First-principles data

crystal	space group	case	experiment	method	remark	result
CsLuCdTe$_{3}$	Cmcm	(130) surface plane	-	r2SCAN+rVV10	-	specific surface energy 0.39 J m⁻²
wolframite-type NiMoO4	P2/c	+2% biaxial strain in the (010) plane, other dimensions held	unstrained NiMoO4 (P2/c): highest zone-centre phonon 852 cm⁻¹ (polycrystal, 295 K, Raman spectroscopy)	MACE-MPA-0 (machine-learned potential)	not the ground state; without LO-TO splitting	top zone-centre optical mode 772 cm^-1
orthorhombic ScAlSe3	Ama2	-	-	r2SCAN and r2SCAN+rVV10	-	maximum polar-mode LO frequency ω$_{LO}$ 434 cm^-1
TlGa$_{3}$Al$_{2}$N$_{6}$	P3m1	-	-	SevenNet-0 (machine-learned potential)	-	lowest optical-branch frequency at the BZ center (negative for an imaginary mode) 47.46 cm^-1